Calculated properties

Compound & Symmetry & System & Functional & Result & measured \\
\hline
PuPt & Cmcm & - & r2SCAN meta-GGA & net magnetic moment 0.00 μB/atom & saturation moment per atom = 0.11 μB (magnetisation) \\
film of Si2N2O(100) (Cmc2_1) on ScAl3N4(010) (Cm) [wurtzite (11-20)] & - & - & r2SCAN+rVV10 with HSE06 band edges & valence offset (film less substrate) -1.57 eV; conduction offset (film less substrate) 0.04 eV & - \\
K4BaP2S8 & Ibam & - & r2SCAN+rVV10 & volume 26.4 Å³/atom & - \\
WRhPt3 & C2/c & - & r2SCAN meta-GGA & states at the Fermi level 0.84 per eV per atom & - \\
Ba3VO5 & P4/ncc & - & r2SCAN+U & shear modulus 31.7 GPa; Young's modulus 81.9 GPa; Poisson ratio 0.29; density 5.69 g/cm³; hydrostatic bulk modulus 63.9 GPa; universal anisotropy index 0.75 & - \\
ordered PbZr0.5Ti0.5O3 & R3m & P_Ti center & DD-RSH-CAM & transition level above valence band (+1/0) 2.91 eV; transition level below conduction band (+1/0) 1.45 eV & - \\
CoNi & P-3m1 & u: 4.0, double counting: fixed, bands: pbesol, kelvin: 600 & PBEsol+DMFT at 600 K with U = 4 eV and a fixed double counting, paramagnetic & paramagnet's gap by DMFT 0.0 eV; mass enhancement by DMFT 1.50; electronic heat capacity coefficient γ by DMFT, per formula unit 18.0 mJ/(mol K²); paramagnet's largest lasting local moment along one axis by DMFT 0.63 μB; largest instantaneous local moment along one axis by DMFT 1.60 μB & - \\
ZnIn2Te2Se2 & P1 & - & r2SCAN+rVV10 & mean Bader basin volume (Zn) 16.0 Å³; mean Bader basin volume (In) 22.6 Å³; mean Bader basin volume (Te) 40.7 Å³; mean Bader basin volume (Se) 34.1 Å³ & - \\
NiPd2AuAl4 & R-3m & - & r2SCAN meta-GGA & mean interband ε2 from 800 to 2500 nm 5.5 & - \\
Ba3Ga4Sn7 & C2/m & - & r2SCAN meta-GGA & resistivity times mean free path along worst axis 71.9 ×10⁻¹⁶ Ω m² & - \\
W2IrNi & P4/mmm & - & PBEsol+DMFT & largest lasting moment of a d shell in the paramagnet 0.102 μB; largest instantaneous moment of a d shell 1.058 μB; mass enhancement of the quasiparticles 1.108 & - \\
TlPuSe4 & P4/nbm & - & r2SCAN+rVV10 & mean Bader basin volume (Tl) 31.3 Å³; mean Bader basin volume (Pu) 20.4 Å³; mean Bader basin volume (Se) 27.7 Å³ & - \\
Zr3FeIr2ZnAl2 & Amm2 & - & r2SCAN meta-GGA & net magnetic moment 0.00 μB/atom & - \\
SrSnB2S6 & R-3 & - & r2SCAN meta-GGA & volume 22.6 Å³/atom & - \\
C8H18BrLiN2O4 & Fdd2 & - & r2SCAN+rVV10 & mean on site force constant (Li) 80 N/m; mean on site force constant (C) 857 N/m; mean on site force constant (O) 425 N/m; mean on site force constant (N) 854 N/m; mean on site force constant (H) 230 N/m; mean on site force constant (Br) 26 N/m & - \\
TlSr4O5 & I4/m & - & r2SCAN+rVV10 & formation energy -2.57 eV/atom & - \\